Simulation summary

BLYP run on dimorphite (As4S3) (remark: it relaxed far from the starting structure) finished: volume = 118.4 Å³ per atom [experiment: volume 26.28 Å³/atom (diffraction)]
r2SCAN run on Mg0.75La0.25CoGe [P4/nmm, tetragonal], randomly mixed alloy finished: volume = 16.9 Å³ per atom
r2SCAN run on C4NbTi5 [C2/m, monoclinic] finished: volume = 12.3 Å³ per atom
r²SCAN+rVV10 run on C12H11Cl2HgNO3 [P-1, triclinic] finished: volume = 10.6 Å³ per atom
r²SCAN+U+rVV10 run on CsCu5O3 [P-3m1] finished: volume = 16.5 Å³ per atom
PET-OMAD-S (machine-learned potential) run on Zn4Hf4Bi3Sb [I4mm] finished: volume = 21.5 Å³ per atom
r2SCAN run on AuCa2CuP2 [P-6m2, hexagonal], +1% equibiaxial strain in (10-10) finished: volume = 20.0 Å³ per atom
r²SCAN+rVV10 run on Mg10(CN2)9BrCl [P2/m] finished: volume = 11.7 Å³ per atom
PET-OMat-S (machine-learned potential) run on Co2HfSi2 [I4/mmm, tetragonal], -2% equibiaxial strain in (110) finished: volume = 13.0 Å³ per atom
r2SCAN run on Cu7Pt5 [P2, monoclinic] finished: volume = 13.3 Å³ per atom
r2SCAN run on N3Sr2Ta [Cmcm, orthorhombic] finished: volume = 16.1 Å³ per atom [experiment: N3Sr2Ta (C2/c): volume 17.68 Å³/atom (diffraction)]
r2SCAN run on CaLa3Pt8 [R3m, rhombohedral] finished: volume = 19.6 Å³ per atom